DFT results

formula & symmetry & case & theory & remark & result & experimental value \\
\hline
cubic NaCaHgBi intermetallic & F$\bar{4}$3m & - & r²SCAN+rVV10 & - & volume 27.4 Å³ per atom & - \\
monoclinic ordered Ga$_{0.125}$Al$_{0.875}$N & Cm & point defect H$_{i}$ & DD-RSH-CAM & - & (+1/-1) thermodynamic transition level above the valence band edge 3.72 eV; (+1/-1) thermodynamic transition level below the conduction band edge 2.33 eV & - \\
orthorhombic thallium palladium selenide Tl$_{2}$PdSe$_{2}$ & Cmc2$_{1}$ & (001) slab & r²SCAN+rVV10 & - & E$_{surf}$ 0.31 J m-2 & - \\
tetragonal Ti$_{2}$RhPt intermetallic & P4/mmm & - & r2SCAN meta-GGA & - & density of states at the Fermi level with spin-orbit coupling 0.74 per eV per atom; cohesive energy with SOC 5.81 eV atom⁻¹ & - \\
monoclinic palladium gold fluoride PdAu$_{3}$F$_{9}$ & Cc & - & r2SCAN meta-GGA & - & mean atoms-in-molecules (AIM) charge on Pd 1.76 e; mean atoms-in-molecules (AIM) charge on Au 1.09 e; mean atoms-in-molecules (AIM) charge on F -0.56 e & - \\
orthorhombic magnesium cadmium sulfide Mg$_{2}$CdS$_{3}$ & Fdd2 & point defect Cd$_{S}$, site 16b at 0.0 0.25 0.37, in the growth that favours it most & r²SCAN with HSE06 band edges & further charges may be stable & formation energy ΔE$_{f}$ with the Fermi level at the center of the bandgap 2.66 eV & - \\
YCo3O6 & C2/m & - & r²SCAN+U & - & Co–O nearest-neighbor distance 1.91 Å; Y–O nearest-neighbor distance 2.27 Å & - \\
tetragonal CaPdPtGa$_{2}$ intermetallic & I$\bar{4}$m2 & on the lattice of CaPdCuGa2 & DFT-LDA & doubtful: it relaxed to a cell whose proportions differ from the given one's by over 8% & DOS within ~0.2 eV of E$_{F}$ 0.447 states/eV per atom & - \\
orthorhombic strontium aluminum arsenide SrAlAs & Pnma & - & r²SCAN+rVV10 & - & DOS at E$_{F}$ 0.072 per eV per atom & - \\
MnAlF5 & Immm & +2.4% biaxial strain in the (100) plane & HSE06 hybrid DFT & - & largest on-site spin moment 4.466 Bohr magnetons; strain energy E$_{s}$ 9.614 meV/atom; direction-averaged in-plane stress σ$_{ip}$ (positive for tension) 4.975 GPa & unstrained MnAlF5 (phase not stated): ordered moment = 4.05 μB (for Mn, 1.2 K) \\
LaSiP3 & P21/c & electrons & r²SCAN+SOC & The undoped crystal's own electrons and holes change the coefficient by 10 μV/K or more up to 10¹⁸ per cm³ at 900 K, and the second set's often at heavier doping and lower temperature too. Those values hang on the gap, and on giving electrons and holes the same relaxation time. r2SCAN usually makes a gap too narrow. HSE06 gives these bands a gap of 1.27 eV & thermopower at 300 K for a doping level of 1e+18 cm⁻³ -433 μV K⁻¹; thermopower at 300 K for a doping level of 1e+19 cm⁻³ -244 μV K⁻¹; thermopower at 300 K for a doping level of 1e+20 cm⁻³ -123 μV K⁻¹; thermopower at 300 K for a doping level of 1e+21 cm⁻³ -64 μV K⁻¹ & - \\
SrTi3O4 & P-1 & - & r²SCAN+U & - & largest site-resolved magnetic moment 0.74 Bohr magnetons; magnetization 0.00 T & - \\
monoclinic sodium scandium neptunium nitride Na$_{4}$ScNp$_{3}$N$_{8}$ & C2/m & - & r2SCAN meta-GGA & - & magnetization 0.10 T; spin polarization ratio at the Fermi level 100 % & - \\
orthorhombic magnesium cadmium zinc telluride MgCdZnTe$_{3}$ & Imm2 & (010) slab, 11.2 Å film & r2SCAN meta-GGA & - & surface ionization potential 5.63 eV & - \\
cubic potassium chromium chloride K$_{2}$CrCl$_{6}$ & Fm$\bar{3}$m & - & r²SCAN+U+rVV10 & - & magnetization 0.11 T; spin polarization ratio at the Fermi level 58 % & - \\
monoclinic Ca$_{2}$Cd$_{3}$Se$_{4}$Te & Cm & +0.75% uniaxial strain along [100] & r2SCAN meta-GGA & - & lowest zone-center optical phonon frequency (negative if imaginary) 29.54 cm-1 & - \\
orthorhombic FeSeS & Pmn2$_{1}$ & +1.5% shear strain between [010] and [001] & DFT (PBEsol) & - & lowest zone-center optical phonon frequency (negative if imaginary) 164.4 cm-1; lattice thermal conductivity (κ$_{xx}$ + κ$_{yy}$ + κ$_{zz}$)/3 at 300 K 30.02 W/m·K; orientation-averaged phonon thermal conductivity at 300 K for isotopically pure material 33.53 W/m·K & - \\
tetragonal ordered Hf$_{0.5}$Ti$_{0.5}$Ag & P4mm & - & r2SCAN meta-GGA & - & EFG V$_{zz}$ (Hf) 12.5 ×10²¹ V/m²; electric field gradient asymmetry η at the hafnium nucleus 0.00; modulus of the hafnium nuclear quadrupole coupling e²Qq/h 1018 MHz; highest Hf NQR frequency 218 MHz; EFG V$_{zz}$ (Ti) 2.48 ×10²¹ V/m²; electric field gradient asymmetry η at the titanium nucleus 0.00 & - \\
half-Heusler LiZnAs & F-43m & +1% uniaxial strain along [110] & r2SCAN meta-GGA & - & volume 17.3 Å³ per atom & - \\
tetragonal Ni$_{2}$PtIn intermetallic & P4/mmm & - & r2SCAN meta-GGA & - & formation energy -0.23 eV atom⁻¹ & - \\
cubic copper zinc oxide Cu$_{2}$ZnO$_{4}$ & Fd$\bar{3}$m & - & HSE06 hybrid DFT & - & calculated minimum direct band gap 2.13 eV & - \\
Ir$_{2}$Si/Si (001) contact, with interfacial Bi & - & - & r²SCAN with HSE06 band edges & this method failed its lab check & Schottky barrier to the conduction band 0.55 eV; Schottky barrier to the valence band 0.57 eV & - \\
Ir (001) in contact with CuAlO$_{2}$ (01$\bar{1}$2) & - & - & r²SCAN+rVV10 & - & film–substrate separation 1.77 Å & - \\
D023 hafnium trialuminide & I4/mmm & - & HSE06 hybrid DFT & - & formation energy -0.45 eV atom⁻¹ & formation enthalpy = -148 kJ/mol (powder, 300 K, high-temperature direct drop calorimetry) \\